Calculated properties

compound, space group, case, functional, remark, result, experimental value
ScCuCaS3, #62, -, DFT-r2SCAN, -, average volume per atom 19.2 A^3/atom, -
BaCuCO3F2, #176, -, DFT-r2SCAN, -, electron eff. mass (ab plane) 29 m_0; electron effective mass along c 14 m_0, -
CuAl2-type NiTa2, -, "biaxial ε∥ = -3%, (001) plane", PET-MAD-S 1.6 (machine-learned potential), -, average volume per atom 14.8 A^3/atom, unstrained NiTa2 (I4/mcm): volume 15.69 Å³/atom (diffraction)
Sc3Si5 deposited on c-BN(001), -, -, r2SCAN with HSE06 band edges, this method failed its lab check, electron Schottky barrier 3.10 eV; hole Schottky barrier 2.68 eV, -
calcite-type ScBO3, -, -, r2SCAN+U, -, ΔEf -3.36 eV atom⁻¹, -
ZrFe2Sr3O9, #164, -, DFT-HSE06, -, calculated spin-resolved band gap (one channel) 2.54 eV, -
Np2PbBr8, #12, -, r2SCAN+rVV10, -, total magnetic moment per atom 0.73 μB/atom, -
PbPaVO5, C2/c, -, r2SCAN shifted to the HSE06 gap, -, calculated offset of the absorption onset above the band gap 0.25 eV; threshold energy for direct absorption of 10 per micrometer 2.80 eV; absorption coefficient at 589 nm from direct transitions 0.025 per μm; maximum theoretical PV efficiency for a 0.5-micrometer-thick absorber (direct absorption only) 14.8 %, -